Within r2SCAN+U, the (01-12) surface of NiPtF6 (space group R-3) (ending in half a plane of F over 2 F and NiPt) is found to have an E − E_VBM of occupied surface states of 0.24 eV, an unoccupied surface-state depth (Ec − Ess) of 0.12 eV and an isotropic surface stress f (tensile positive) of 0.5 N/m. CuCd₃Cl₈ (space group #12) was studied in r2SCAN+U+rVV10, where its minimum copper–chlorine bond distance d_min equals 2.29 Å and its minimum cadmium–chlorine bond distance d_min equals 2.59 Å. Within DFT-r2SCAN, NbRhIrIn (space group #119) is found to have an electric field gradient (EFG) Vzz at niobium nuclei of -1.13 ×10²¹ V/m², a ηQ(Nb) of 0.00, a size of the Nb NMR quadrupolar coupling CQ of 8.75 MHz, a highest nuclear quadrupole resonance frequency of niobium of 1.46 MHz, an electric field gradient (EFG) Vzz at rhodium nuclei of -3.54 ×10²¹ V/m² and a ηQ(Rh) of 0.00. Experimentally, unstrained Ta2O5 (Pmmm) has a volume of 12.73 Å³/atom (diffraction). B-Ta₂O₅ (+2.25% axial strain in the [100] direction) was studied in WC, where its cell volume per atom equals 12 Å³/atom. KCuF₃ (space group #127) was studied in DFT-r2SCAN, where its dE_g/dP equals -62.4 meV/GPa, its calculated slope of Eg versus the natural logarithm of volume equals 3.77 eV, its calculated slope of the minimum direct gap vs. ln(V/V0) equals 3.77 eV, its volume scaling exponent of the magnetic moment equals 0.09 and its hydrostatic bulk modulus equals 60.4 GPa. YCuZnAs₂ (space group #156) was studied in DFT-r2SCAN, where its hull distance equals 9 meV per atom, its cohesive energy equals 3.86 eV atom⁻¹ and its mass density equals 6.27 g/cm3. Within r2SCAN+U, RbVP₂O₇ (space group #14) is found to have an average spin moment per V atom including induced moments of 2 μ_B. Within HSE06 + SOC, electrons in the conduction band of Li₂VO₂(PO₄) (space group #33) (remark: The electrons are so heavy that they may hop rather than move in bands, which the calculation assumes) is found to have a S at carrier concentration 1e+18 cm⁻³ and T = 600 K of -795 uV/K, a S at carrier concentration 1e+19 cm⁻³ and T = 600 K of -596 uV/K, a S at carrier concentration 1e+20 cm⁻³ and T = 600 K of -398 uV/K and a S at carrier concentration 1e+21 cm⁻³ and T = 600 K of -198 uV/K.